{"compound": "Cr3Si-type V3Ge", "method": "LDA", "total magnetic moment per atom [Bohr magnetons per atom]": 0.00}
{"compound": "monoclinic Co3 Pd2 Pt1(100)", "space_group": "C2/m", "system": "16.4 Å thick", "method": "PBEsol", "total magnetic moment per atom [Bohr magnetons per atom]": 1.09}
{"compound": "rhombohedral Ba1 O6 Sn2 W1", "space_group": "R-3", "method": "r2SCAN", "total magnetic moment per atom [Bohr magnetons per atom]": 0.00}
{"compound": "cubic Ga1 Ni1 V6", "space_group": "Pm-3", "method": "r2SCAN", "total magnetic moment per atom [Bohr magnetons per atom]": 0.35}
{"compound": "Ca2SiO4", "space_group": "P-3m1", "method": "r2SCAN", "total magnetic moment per atom [Bohr magnetons per atom]": 0.00}
{"compound": "Heusler Co2MnSi", "space_group": "Fm-3m", "method": "RPBE", "total magnetic moment per atom [Bohr magnetons per atom]": 1.25, "measured": "saturation moment per atom = 1.235 μB (polycrystal, 4.2 K, magnetisation at 70 kOe)"}
{"compound": "rhombohedral Ge1 Li1 O6 Ta2", "space_group": "R3m", "method": "r2SCAN", "total magnetic moment per atom [Bohr magnetons per atom]": 0.00}
{"compound": "tetragonal Cd1 Hg1 Zn1", "space_group": "I4mm", "method": "r2SCAN+rVV10", "total magnetic moment per atom [Bohr magnetons per atom]": 0.00}
{"compound": "hexagonal Mn1 Se1", "space_group": "P6_3/mmc", "system": "parallel spin configuration", "method": "HSE06", "total magnetic moment per atom [Bohr magnetons per atom]": 2.47}
{"compound": "trigonal Ag1 Cl6 Cs2 Ru1", "space_group": "P-3m1", "method": "r2SCAN+rVV10", "total magnetic moment per atom [Bohr magnetons per atom]": 0.10}
{"compound": "cubic Co1 Ge1 Ir1 Sc1", "space_group": "F-43m", "system": "15 GPa", "method": "MS-B86bl", "remark": "doubtful: a reported test of magnetic order or of stability may not show what is said of it", "total magnetic moment per atom [Bohr magnetons per atom]": 0.25}
{"compound": "rock-salt BaS", "space_group": "Fm-3m", "method": "SCAN", "total magnetic moment per atom [Bohr magnetons per atom]": 0.00}